trigonal Cs2NdHoO4 (space group P-3m1)
functional: r2SCAN
remark: 4f levels left out
E_above_hull: 16 meV per atom
ρ: 6.90 g/cm3

orthorhombic Sc2NbN3 (space group Pnma)
functional: r2SCAN
luminous transmittance of a 10 nm thick film: 75 %
hyperbolic bandwidth: 0.00 eV
average interband ε₂ between 800 and 2500 nm: 19

cubic Cs2AgScF6 (space group Fm-3m)
functional: r2SCAN
electron density-of-states effective mass: 0.62 m_0
effective conduction band density of states (300 K): 1.2e+19 per cm³
energy offset of the second conduction band from the first: 1.07 eV
hole eff. mass: 4.6 m_0
m_h* (DOS): 22 m_0
effective density of states in the valence band at 300 K: 2.6e+21 per cm³

V2GeC (space group P63/mmc)
functional: r2SCAN
cell volume per atom: 11.7 Å³ per atom

amorphous Si0.89La0.11OxNy (N/(N+O) = 0.06)
functional: r2SCAN
remark: a learned potential made the glass
ε(0): 6.187

HfZnGaAl (space group Pmmm)
functional: r2SCAN
interband contribution to ε_2 at 3 eV: 23
interband contribution to ε_2 at 5 eV: 12

Pd2Bi3 (space group R-3c)
functional: r2SCAN+rVV10
CIE L*: 87
CIE 1976 a* coordinate: 0.00
CIELAB b* (+ yellow, − blue): 6
chroma (C*_ab): 6

UO2F2 (space group R-3m)
functional: r2SCAN+rVV10
shortest U–O distance: 1.75 Å
shortest U–F distance: 2.43 Å

Ca2Pt4AuGe3 (space group P-4m2)
functional: r2SCAN
shortest Pt–Ge distance: 2.38 Å
shortest Pt–Au distance: 2.68 Å
shortest Ca–Pt distance: 3.12 Å

Ca2SiO4 (space group C2/c)
functional: r2SCAN
G-modulus: 49.2 GPa
elastic modulus: 122 GPa
Poisson coefficient: 0.24
ρ: 3.03 g/cm3
bulk modulus B: 71.0 GPa
universal anisotropy index A^U: 0.86
measured: Ca2SiO4 (P21/c): bulk modulus = 103 GPa (powder); Ca2SiO4 (phase not stated): Young's modulus = 140 GPa, density = 3.28 g/cm³ (293 K)

CaNiAs (space group P-6m2)
functional: r2SCAN
α_s (opaque sample): 49 %
luminous transmittance of a 10 nm thick film: 51 %
hyperbolic bandwidth: 0.58 eV
average interband ε₂ between 800 and 2500 nm: 13

monoclinic FrHCl6 (space group C2/m)
functional: r2SCAN+rVV10
hole mass 5° off the a-axis: 3.3 m_0
hole eff. mass (5° from ab-plane normal): 9.5 m_0
m*_h,b: 16 m_0

Er3CrS6 (space group Pnnm)
functional: r2SCAN shifted to the HSE06 gap
static refractive index n(0): 2.80
high-frequency dielectric constant: 7.85
589 nm refractive index: 3.19
birefringence in the long-wavelength limit: 0.058
birefringence value (Δn) at λ = 589 nm: 0.128
absorption threshold for vertical transitions at α = 1 μm⁻¹: 1.97 eV

tetragonal ErRu2P2 (space group I4/mmm)
functional: r2SCAN
G-modulus: 110 GPa
elastic modulus: 276 GPa
Poisson coefficient: 0.25
ρ: 9.37 g/cm3
bulk modulus B: 183 GPa
universal anisotropy index A^U: 0.22

monoclinic Li2Cd3Br8 (space group C2/m)
functional: r2SCAN+rVV10
hole effective mass at 19° from the normal to the bc plane: 0.91 m_0
hole effective mass at 19° from the c axis: 4.2 m_0
m*_h,b: 4.9 m_0

HfBe5 (space group P6/mmm), electrons
functional: HSE06 + SOC
Seebeck coefficient S at T = 300 K and doping concentration 1e+18 cm⁻³: 10 uV/K
Seebeck coefficient S at T = 300 K and doping concentration 1e+19 cm⁻³: 10 uV/K
Seebeck coefficient S at T = 300 K and doping concentration 1e+20 cm⁻³: 9 uV/K
Seebeck coefficient S at T = 300 K and doping concentration 1e+21 cm⁻³: 9 uV/K